With r2SCAN, at 300 K with vibrations, we obtain for cubic Cr$_4$GeS$_8$ in F$\bar{4}$3m a r2SCAN volume at 300 K including vibrational effects of 18.67 A^3/atom.
Calculations on orthorhombic magnesium germanium nitride with r2SCAN+rVV10, at 300 K with vibrations yield a r2SCAN volume at 300 K including vibrational effects of 11.78 A^3/atom.
With r2SCAN, at 300 K with vibrations, we obtain for monoclinic AsSc$_3$Te$_2$ in C2/m a r2SCAN volume at 300 K including vibrational effects of 24.14 A^3/atom.
As measured, B6CaNi12 (R-3m) has a volume of 10.22 Å³/atom (diffraction). Calculations on rhombohedral B$_6$CaNi$_{12}$ in R$\bar{3}$m with r2SCAN, at 300 K with vibrations yield a r2SCAN volume at 300 K including vibrational effects of 10.05 A^3/atom.
Calculations on tetragonal LaPRh in I4$_1$md with r2SCAN, at 300 K with vibrations yield a r2SCAN volume at 300 K including vibrational effects of 20.74 A^3/atom.
In experiments on Pb2Sb2O7 (Ima2), the volume is 13.93 Å³/atom (diffraction). Calculations on Pb2Sb2O7 in Ima2 with r2SCAN, at 300 K with vibrations yield a r2SCAN volume at 300 K including vibrational effects of 14.21 A^3/atom.